PET-OMAD-S (machine-learned potential) predicts that Ta2ZrMoC2 (P3m1) has a minimum optical phonon frequency ω_min at the Γ point (imaginary modes negative) of 43.38 cm-1.
DFT (PBEsol) gives ordered Ga0.25Al0.75N (P-4m2) a minimum optical phonon frequency ω_min at the Γ point (imaginary modes negative) of 182.8 cm-1.
DFT (PBEsol) gives VZr2N3 (I4/mmm) (remark: not the ground state) a minimum optical phonon frequency ω_min at the Γ point (imaginary modes negative) of 154.6 cm-1.
DFT (PBEsol) gives ceria (CeO2) (-2% uniaxial strain along [111]) a minimum optical phonon frequency ω_min at the Γ point (imaginary modes negative) of 279.3 cm-1.
DFT (PBEsol) predicts that Ta3HfC4 (P4/mmm) has a minimum optical phonon frequency ω_min at the Γ point (imaginary modes negative) of 114.8 cm-1, a ρab (phonon-limited, 300 K) of 20.98 uOhm cm, a phonon-limited resistivity along the c axis at room temperature of 17.08 uOhm cm, an electron-phonon coupling constant λ of 0.726 and an electronic mean free path ℓ at room temperature of 4.822 nm.
PET-OMat-S (machine-learned potential) predicts that SrCP2 (R-3m) has a minimum optical phonon frequency ω_min at the Γ point (imaginary modes negative) of 90.16 cm-1.
DFT (PBEsol) gives PdCuSn2 (P-3m1) a minimum optical phonon frequency ω_min at the Γ point (imaginary modes negative) of 120.0 cm-1, a ρab (phonon-limited, 300 K) of 7.425 uOhm cm, a phonon-limited resistivity along the c axis at room temperature of 12.11 uOhm cm, an electron-phonon coupling constant λ of 0.365 and an electronic mean free path ℓ at room temperature of 12.48 nm.
PET-OMAD-S (machine-learned potential) predicts that rock-salt ScN (Fm-3m) (+0.75% shear strain between [001] and [110]) has a minimum optical phonon frequency ω_min at the Γ point (imaginary modes negative) of 338.2 cm-1.
DFT (r2SCAN) predicts that WVC2 (Pmm2) has a minimum optical phonon frequency ω_min at the Γ point (imaginary modes negative) of 205.6 cm-1.
DFT (PBEsol) predicts that zinc-blende boron phosphide (F-43m) (-0.5% uniaxial strain along [110]) has a minimum optical phonon frequency ω_min at the Γ point (imaginary modes negative) of 810.3 cm-1, a κl,avg (300 K) of 520.3 W/(m K) and an average lattice thermal conductivity of the isotopically pure crystal at room temperature of 583.9 W/(m K). Measurements on unstrained BP (F-43m) find a thermal conductivity of 490 W/(m K) (295 K, time-domain thermoreflectance).
DFT (PBE) predicts that ordered PbS0.75Se0.25 (R-3m) (-1.6% uniaxial strain along [0001]) has a minimum optical phonon frequency ω_min at the Γ point (imaginary modes negative) of 29.72 cm-1.
DFT (PBEsol) predicts that L12 ScPt3 (Pm-3m) (+3% uniaxial strain along [001]) has a minimum optical phonon frequency ω_min at the Γ point (imaginary modes negative) of 115.7 cm-1, a ρab (phonon-limited, 300 K) of 16.16 uOhm cm, a phonon-limited resistivity along the c axis at room temperature of 16.65 uOhm cm, an electron-phonon coupling constant λ of 0.310 and an electronic mean free path ℓ at room temperature of 8.510 nm.
DFT (PBEsol) gives Pb2MgS2Se (P3m1) a minimum optical phonon frequency ω_min at the Γ point (imaginary modes negative) of 48.52 cm-1.
DFT (PBEsol) predicts that rutile ZnF2 (P42/mnm) (at 9 GPa) has a minimum optical phonon frequency ω_min at the Γ point (imaginary modes negative) of -71.85 cm-1.
DFT (PBEsol) gives TiWMoAl (F-43m) a minimum optical phonon frequency ω_min at the Γ point (imaginary modes negative) of 131.0 cm-1.
DFT (PBEsol) predicts that ordered Sc0.5In0.5N (P3m1) has a minimum optical phonon frequency ω_min at the Γ point (imaginary modes negative) of 121.8 cm-1, an average high-frequency dielectric constant of 6.910 and a long-wavelength index of refraction (isotropic average) of 2.629.
DFT (PBEsol) gives LaSCl (lanthanum sulfide chloride) (P4/nmm) a minimum optical phonon frequency ω_min at the Γ point (imaginary modes negative) of 71.88 cm-1, a κl,avg (300 K) of 3.121 W/(m K), a phonon thermal conductivity perpendicular to the c-axis at room temperature of 3.365 W/(m K), a c-axis phonon thermal conductivity κph at room temperature of 2.634 W/(m K) and an average lattice thermal conductivity of the isotopically pure crystal at room temperature of 3.139 W/(m K).
DFT (PBEsol) predicts that 3R-silver gallium oxide has a minimum optical phonon frequency ω_min at the Γ point (imaginary modes negative) of 84.09 cm-1, a κl,avg (300 K) of 23.20 W/(m K), a phonon thermal conductivity perpendicular to the c-axis at room temperature of 19.49 W/(m K), a c-axis phonon thermal conductivity κph at room temperature of 30.62 W/(m K) and an average lattice thermal conductivity of the isotopically pure crystal at room temperature of 23.52 W/(m K).
MACE-MPA-0 (machine-learned potential) predicts that Rh2Ni (P-3m1) has a minimum optical phonon frequency ω_min at the Γ point (imaginary modes negative) of 102.3 cm-1.
SevenNet-l3i5 (machine-learned potential) gives hexagonal close-packed titanium (-2.4% biaxial strain in the (0001) plane) a minimum optical phonon frequency ω_min at the Γ point (imaginary modes negative) of 85.38 cm-1.
DFT (PBEsol) gives YAlN2 (P4/mmm) a minimum optical phonon frequency ω_min at the Γ point (imaginary modes negative) of -308.9 cm-1.
DFT (PBEsol) predicts that delafossite AgInO2 (R-3m) has a minimum optical phonon frequency ω_min at the Γ point (imaginary modes negative) of 84.17 cm-1, a κl,avg (300 K) of 18.95 W/(m K), a phonon thermal conductivity perpendicular to the c-axis at room temperature of 16.46 W/(m K), a c-axis phonon thermal conductivity κph at room temperature of 23.93 W/(m K) and an average lattice thermal conductivity of the isotopically pure crystal at room temperature of 19.04 W/(m K).
PET-MAD-S 1.6 (machine-learned potential) gives Al4P3N (R3m) a minimum optical phonon frequency ω_min at the Γ point (imaginary modes negative) of 94.49 cm-1.
DFT (PBEsol) predicts that Ti2RuCu (P4/mmm) has a minimum optical phonon frequency ω_min at the Γ point (imaginary modes negative) of 146.6 cm-1.